Simulation summary

We ran r²SCAN+D3(BJ) on rhombohedral GaOF (R3m) (at 6 GPa) and found that its lowest optical-branch frequency at the BZ center (negative for an imaginary mode) is 217.1 cm-1.
When tetragonal potassium mercury tin selenide (K₂HgSnSe₄) (I4̄2m) (-3% biaxial strain in the (001) plane) is calculated with HSE, the lattice constant a is 7.946 Å, the lattice parameter c is 7.111 Å, the ρ_calc is 5.277 g/cm^3, the average nearest-neighbor distance ⟨dNN⟩ is 2.771 Å, the shortest bond length from Hg to its first coordination sphere is 2.722 Å and the longest Hg–neighbour distance in the first coordination sphere is 2.722 Å. Measurements on unstrained K2HgSnSe4 (tetragonal) find a density of 5.256 g/cm³ (calculated from X-ray cell). Measurements on unstrained K2HgSnSe4 (I-42m) find a = 8.068, c = 6.95 Å (diffraction).
When tetragonal Hf-Ru-Ga compound HfRu₅Ga₄ (P4/mmm) is calculated with r²SCAN, the total DOS at the Fermi energy calculated with SOC is 0.66 per eV per atom.
We ran r²SCAN on tetragonal Ba-Sc-Zn compound BaSc₄Zn₅ (P4/mmm) and found that its electric field gradient Vzz at Ba is -24.1 ×10²¹ V/m², its ηQ(Ba) is 0.00, its Ba quadrupolar coupling constant CQ (absolute value) is 137 MHz and its highest Ba NQR frequency is 68.7 MHz.
We ran PET-OMat-S (machine-learned potential) on rhombohedral gold indium tin antimonide (Au₂InSnSb₂) (R3m) and found that its cell volume per atom is 26.3 Å³/atom.
We ran r²SCAN on monoclinic thallium calcium oxide (Tl₂Ca₂O₅) (C2/m) and found that its formation energy per atom is -1.88 eV per atom.
We ran r²SCAN+rVV10 on tetragonal radium strontium bromide (RaSr₃Br₈) (I4/mmm) and found that its calculated minimum direct band gap with spin-orbit coupling is 4.67 eV.
When hexagonal Co-Ru compound CoRu₇ (P6̄m2) is calculated with r²SCAN, the average cobalt spin moment with its induced spin polarisation included is 1.02 μ_B.
When bromine incorporated on the selenium sublattice in tetragonal bismuth indium selenide (BiIn₂Se₄) (P4/nnc) is calculated with r²SCAN+rVV10 with HSE06 band edges (remark: further charges may be stable), the (+/−) defect level above the top of the valence band is 1.76 eV and the (+/−) defect level below the bottom of the conduction band is 0.53 eV.
When a vacant sulfur site in tetragonal CuAlGeS₄ (I4̄) (in the growth that favours it most) is calculated with r²SCAN with HSE06 band edges, the formation energy (EF = Eg/2) is 1.86 eV.
We ran PET-MAD-S 1.6 (machine-learned potential) on rhombohedral cadmium mercury zinc telluride (CdHg₃Zn₃Te₇) (R3m) and found that its cell volume per atom is 32.4 Å³/atom.
We ran r²SCAN on monoclinic scandium zirconium nitride (ScZr₄N) (C2/c) and found that its cell volume per atom is 20.3 Å³/atom.
We ran HSE on a vacant tellurium site in monoclinic magnesium cadmium telluride (Mg₂CdTe₃) (Cc) (site 4a at 0.37 0.09 0.12) (remark: further charges may be stable) and found that its (2+/0) defect level above the top of the valence band is 1.36 eV, its (2+/0) defect level below the bottom of the conduction band is 1.35 eV, its (0/2−) defect level above the top of the valence band is 2.36 eV and its (0/2−) defect level below the bottom of the conduction band is 0.35 eV.
When lithium incorporated on the cadmium sublattice in rhombohedral CdGaAsS (R3m) is calculated with r²SCAN with HSE06 band edges (remark: further charges may be stable), the ZPL (e⁻ capture at q = 0) is 1.17 eV, the lattice relaxation energy for electron capture by the 0 charge state is 0.65 eV, the average vibrational quantum for electron capture by a centre of charge 0 is 23 meV, the lower-bound Huang-Rhys factor for capture of an electron by the defect with charge 0 is 28.4, the classical NMP barrier (e⁻ capture, initial charge state 0) is 0.10 eV and the emission peak energy for radiative electron capture in charge state 0 is 0.52 eV.
We ran r²SCAN on orthorhombic iron boride (FeB₂) (Pnma) (at 600 K) and found that its median mean free path of heat-carrying phonons is 27 nm, its median group velocity of heat-carrying phonons is 5.9 km s⁻¹ and its thermal-conductivity-weighted median phonon lifetime is 4.2 ps.
When triclinic SnVO(PO₄) (P1̄) is calculated with r²SCAN+U, the electron density-of-states effective mass is 11 m₀, the effective density of states in the conduction band at room temperature is 9e+20 cm⁻³, the energy of the next same-spin conduction band above the lowest conduction band is 1.16 eV, the effective mass of a hole (m*h) is 2.3 m₀, the hole DOS effective mass is 7.3 m₀ and the effective DOS Nv (T = 300 K) is 5e+20 cm⁻³.
We ran r²SCAN on the 119Sn Mössbauer spectrum of monoclinic Sr-Au-Sn compound Sr₃Au₄Sn₂ (C2/m) and found that its Sn isomer shift relative to CaSnO₃ or SnO₂ is 2.03 mm/s, its Mössbauer quadrupole splitting of tin is -1.28 mm/s, its electric field gradient Vzz at Sn is 14.8 ×10²¹ V/m² and its ηQ(Sn) is 0.49.
When orthorhombic barium silver gold oxide (Ba₄AgAuO₆) (Cmcm) is calculated with r²SCAN, the ω_max is 607 cm-1, the highest LO phonon frequency at Γ is 607 cm-1, the average phonon frequency ⟨ω⟩ is 222 cm-1, the Debye temperature ΘD based on the mean phonon frequency ⟨ω⟩ is 427 K, the largest phonon band gap is 48 cm-1 and the E_ZPE is 41.4 meV atom⁻¹.
We ran r²SCAN+rVV10 on a Pd₂₀Te₇ (101̄1) [R3̄]/Ta₃N₅ (001) [Cmcm] junction (remark: this method failed a lab check: work of separation) and found that its ideal work of separation (W_sep) is 1.77 J m-2.
We ran r²SCAN+SOC on holes in orthorhombic sodium lithium aluminum phosphide (Na₂LiAlP₂) (Cmce) and found that its Seebeck coefficient S at T = 900 K and doping concentration 1e+18 cm⁻³ is 761 μV K⁻¹, its Seebeck coefficient S at T = 900 K and doping concentration 1e+19 cm⁻³ is 562 μV K⁻¹, its Seebeck coefficient S at T = 900 K and doping concentration 1e+20 cm⁻³ is 364 μV K⁻¹ and its Seebeck coefficient S at T = 900 K and doping concentration 1e+21 cm⁻³ is 169 μV K⁻¹.
When cubic Fe-Al compound Fe₃Al (Fm3̄m) (+3.6% biaxial strain in the (111) plane) is calculated with r²SCAN, the cell volume per atom is 12.8 Å³/atom.
When tetragonal titanium nickel germanide (TiNi₆Ge) (P4/mmm) is calculated with r²SCAN, the electronic density of states at the Fermi level N(EF) is 0.33 per eV per atom.
We ran r²SCAN shifted to the HSE06 gap on Y3InS6 (Pnnm) and found that its calculated onset energy in excess of the band gap Eg is 0.60 eV, its photon energy at which the direct absorption coefficient reaches 10 μm⁻¹ is 3.42 eV, its coefficient of direct absorption for 589 nm light is 0.16 per μm and its η_max of an ideal 0.5 μm thick solar cell (direct transitions only) is 12.2 %.
When tetragonal Ta-Cr-Fe compound Ta₅Cr₄Fe (P4/mmm) is calculated with r²SCAN+SOC, the Fe orbital magnetic moment (spin quantization axis along c) is 0.036 μ_B and the Fe orbital moment for magnetization along the a axis is 0.024 μ_B.